DFT results

AgCoY2 in P4/mmm, (110)-oriented surface, 9.5 Å thick film; PBEsol+DMFT; Sommerfeld coefficient 8.564 mJ/(mol K²)
delafossite CrCuO2; r2SCAN+U, quasi-harmonic to first order, at constant pressure, with the electrons' part, if any; isobaric heat capacity Cp at 300 K from r2SCAN with a Hubbard U correction 74.8 J/(mol K) [expt.: heat capacity 76.52 J/(mol K) (powder, 298.15 K, DSC and drop calorimetry)]
Tl2NpBr8 in C2/m; r2SCAN+rVV10; energy above the ground-state hull 105 meV atom⁻¹; cohesive energy (E_coh) 2.98 eV/atom; density of states at the Fermi level 0.31 per eV per atom; bare linear specific-heat coefficient γb 7.9 mJ/(mol K²); D_calc 5.65 g/cm^3; ΔHf (incl. SOC) -1.008 eV/atom
Al6ZnTi in P4/mmm; DFT-r2SCAN; energy above the ground-state hull 59 meV atom⁻¹; cohesive energy (E_coh) 3.62 eV/atom; density of states at the Fermi level 0.40 per eV per atom; bare linear specific-heat coefficient γb 7.60 mJ/(mol K²); D_calc 3.61 g/cm^3
Al4Ni5Sc in P4/mmm; DFT-r2SCAN; energy above the ground-state hull 32 meV atom⁻¹; cohesive energy (E_coh) 4.79 eV/atom; density of states at the Fermi level 0.53 per eV per atom; bare linear specific-heat coefficient γb 12.5 mJ/(mol K²); D_calc 5.95 g/cm^3
ScSbSe in P4/nmm; DFT-r2SCAN; energy above the ground-state hull 103 meV atom⁻¹; cohesive energy (E_coh) 4.27 eV/atom; density of states at the Fermi level 0.40 per eV per atom; bare linear specific-heat coefficient γb 2.85 mJ/(mol K²); D_calc 5.58 g/cm^3; ΔHf (incl. SOC) -1.239 eV/atom
TiLuO3 perovskite; r2SCAN+U; heat capacity at constant volume (50 K) 16.0 J/(mol K); heat capacity at constant volume (100 K) 39.5 J/(mol K); heat capacity at constant volume (200 K) 78.5 J/(mol K); heat capacity at constant volume (298 K) 98.0 J/(mol K); heat capacity at constant volume (600 K) 117.0 J/(mol K); heat capacity at constant volume (1000 K) 122.0 J/(mol K)
CdYbBaSb2 in Cmc2_1; r2SCAN+rVV10; energy above the ground-state hull 0.0 meV atom⁻¹; cohesive energy (E_coh) 3.33 eV/atom; density of states at the Fermi level 0.26 per eV per atom; bare linear specific-heat coefficient γb 3.10 mJ/(mol K²); D_calc 6.87 g/cm^3; ΔHf (incl. SOC) -1.042 eV/atom
Mn4Nb5P4 in I4/m; DFT-r2SCAN; energy above the ground-state hull 8 meV atom⁻¹; cohesive energy (E_coh) 5.31 eV/atom; density of states at the Fermi level 0.53 per eV per atom; bare linear specific-heat coefficient γb 16.1 mJ/(mol K²); D_calc 7.49 g/cm^3
Ru2IrCo2 in Cm; PBEsol+DMFT; Sommerfeld coefficient 28.455 mJ/(mol K²)
AgPd in Pmmn; DFT-r2SCAN; energy above the ground-state hull 12 meV atom⁻¹; cohesive energy (E_coh) 3.55 eV/atom; density of states at the Fermi level 0.36 per eV per atom; bare linear specific-heat coefficient γb 1.68 mJ/(mol K²); D_calc 11.12 g/cm^3
VO4Se in P2_1/c; harmonic phonons (r2SCAN+U, with PBEsol+U's Born charges); r2SCAN+U top-to-bottom frequency ratio of the first phonon gap (1 if gapless) 1.05; E_ZPE (r²SCAN+U) 73.5 meV atom⁻¹; S_vib (298 K, r2SCAN+U) 113.4 J/(mol K); phonon heat capacity at 298 K in the harmonic approximation (r2SCAN+U) 109.2 J/(mol K)
HgLiCsS2 in Cmme; r2SCAN+rVV10; vibrational contribution to the entropy at 50 K 41.5 J/(mol K); vibrational contribution to the entropy at 100 K 87.5 J/(mol K); vibrational contribution to the entropy at 200 K 152.0 J/(mol K); vibrational contribution to the entropy at 298 K 196.5 J/(mol K); vibrational contribution to the entropy at 600 K 280.0 J/(mol K); vibrational contribution to the entropy at 1000 K 342.5 J/(mol K)
Co4Ni3 in Immm, (110) surface, 4.0 Å film; PBEsol+DMFT; Sommerfeld coefficient 200.97 mJ/(mol K²)
Cu2Pt3Mg in Cmmm; DFT-r2SCAN; energy above the ground-state hull 30 meV atom⁻¹; cohesive energy (E_coh) 4.85 eV/atom; density of states at the Fermi level 0.40 per eV per atom; bare linear specific-heat coefficient γb 5.70 mJ/(mol K²); D_calc 14.47 g/cm^3; ΔHf (incl. SOC) -0.400 eV/atom
Bi6NbO12 in R-3; DFT-r2SCAN; energy above the ground-state hull 47 meV atom⁻¹; cohesive energy (E_coh) 4.39 eV/atom; density of states at the Fermi level 0.50 per eV per atom; bare linear specific-heat coefficient γb 22.6 mJ/(mol K²); D_calc 8.78 g/cm^3; ΔHf (incl. SOC) -1.391 eV/atom
SrOHCl in P6_3mc; DFT-r2SCAN; vibrational contribution to the entropy at 50 K 11.2 J/(mol K); vibrational contribution to the entropy at 100 K 34.4 J/(mol K); vibrational contribution to the entropy at 200 K 74.0 J/(mol K); vibrational contribution to the entropy at 298 K 103.2 J/(mol K); vibrational contribution to the entropy at 600 K 161.2 J/(mol K); vibrational contribution to the entropy at 1000 K 206.4 J/(mol K)
TlPdGd in P-62m; DFT-r2SCAN; energy above the ground-state hull 0.0 meV atom⁻¹; cohesive energy (E_coh) 4.09 eV/atom; density of states at the Fermi level 0.54 per eV per atom; bare linear specific-heat coefficient γb 3.84 mJ/(mol K²); D_calc 11.45 g/cm^3; ΔHf (incl. SOC) -0.720 eV/atom
CrB-type VB in Cmcm; DFT-r2SCAN; heat capacity Cp at 300 K 33.6 J/(mol K); heat capacity per unit mass at 300 K 0.544 J g⁻¹ K⁻¹; electronic heat capacity 0.4 J/(mol K) [expt.: heat capacity 36.02 J/(mol K) (298 K)]
Mg6ScY2 in P6/mmm; DFT-r2SCAN; energy above the ground-state hull 42 meV atom⁻¹; cohesive energy (E_coh) 2.55 eV/atom; density of states at the Fermi level 0.83 per eV per atom; bare linear specific-heat coefficient γb 17.64 mJ/(mol K²); D_calc 2.69 g/cm^3
Al3Ag4Co in Pm, lattice parameters set to CoAg4Cu3 values; PBEsol+DMFT; Sommerfeld coefficient 12.624 mJ/(mol K²)
Li3InU3Se8 in R-3m; DFT-r2SCAN; energy above the ground-state hull 43 meV atom⁻¹; cohesive energy (E_coh) 4.33 eV/atom; density of states at the Fermi level 0.24 per eV per atom; bare linear specific-heat coefficient γb 8.5 mJ/(mol K²); D_calc 6.47 g/cm^3; ΔHf (incl. SOC) -1.402 eV/atom
CoCrB in Fmmm; DFT-r2SCAN; energy above the ground-state hull 106 meV atom⁻¹; cohesive energy (E_coh) 4.98 eV/atom; density of states at the Fermi level 0.46 per eV per atom; bare linear specific-heat coefficient γb 3.24 mJ/(mol K²); D_calc 7.36 g/cm^3
Ni3Fe in P6_3/mmc; DFT-r2SCAN; energy above the ground-state hull 21 meV atom⁻¹; cohesive energy (E_coh) 4.76 eV/atom; density of states at the Fermi level 0.65 per eV per atom; bare linear specific-heat coefficient γb 6.16 mJ/(mol K²); D_calc 8.89 g/cm^3
Pd4Zn3In in R-3m; DFT-r2SCAN; energy above the ground-state hull 32 meV atom⁻¹; cohesive energy (E_coh) 3.46 eV/atom; density of states at the Fermi level 0.39 per eV per atom; bare linear specific-heat coefficient γb 7.44 mJ/(mol K²); D_calc 10.28 g/cm^3
Co4Ir3 in R3m, uniaxial strain ε = -2% along [1-100]; PBEsol+DMFT; Sommerfeld coefficient 70.07 mJ/(mol K²)
TiBa2SiP4 in Fddd; PET-MAD, harmonic, on a structure that the potential relaxed and DFT didn't; upper edge divided by lower edge of the lowest-frequency gap in the phonon spectrum computed with a machine-learning force field (1 without a gap) 1.09; MLIP zero-point energy E_ZPE 39.3 meV atom⁻¹; MLIP vibrational entropy S_vib at 298 K 259.2 J/(mol K)
MnCrP2O8 in P2_1/m; r2SCAN+U; heat capacity at constant volume (50 K) 17 J/(mol K); heat capacity at constant volume (100 K) 64 J/(mol K); heat capacity at constant volume (200 K) 143 J/(mol K); heat capacity at constant volume (298 K) 191 J/(mol K); heat capacity at constant volume (600 K) 258 J/(mol K); heat capacity at constant volume (1000 K) 282 J/(mol K)
PdY2Si3 in Fmmm; DFT-r2SCAN; energy above the ground-state hull 0.0 meV atom⁻¹; cohesive energy (E_coh) 5.36 eV/atom; density of states at the Fermi level 0.45 per eV per atom; bare linear specific-heat coefficient γb 6.30 mJ/(mol K²); D_calc 5.24 g/cm^3
ScYO2S in P4mm; DFT-r2SCAN; vibrational contribution to the entropy at 50 K 6.0 J/(mol K); vibrational contribution to the entropy at 100 K 25.5 J/(mol K); vibrational contribution to the entropy at 200 K 69.5 J/(mol K); vibrational contribution to the entropy at 298 K 106.5 J/(mol K); vibrational contribution to the entropy at 600 K 184.0 J/(mol K); vibrational contribution to the entropy at 1000 K 245.5 J/(mol K)
AlTlRh4Sc2 in P4/mmm; PBEsol+DMFT; Sommerfeld coefficient 5.624 mJ/(mol K²)
Cr2Ti in Fd-3m; DFT-r2SCAN; heat capacity at constant volume (50 K) 6.0 J/(mol K); heat capacity at constant volume (100 K) 29.7 J/(mol K); heat capacity at constant volume (200 K) 57.3 J/(mol K); heat capacity at constant volume (298 K) 66.0 J/(mol K); heat capacity at constant volume (600 K) 72.6 J/(mol K); heat capacity at constant volume (1000 K) 74.1 J/(mol K)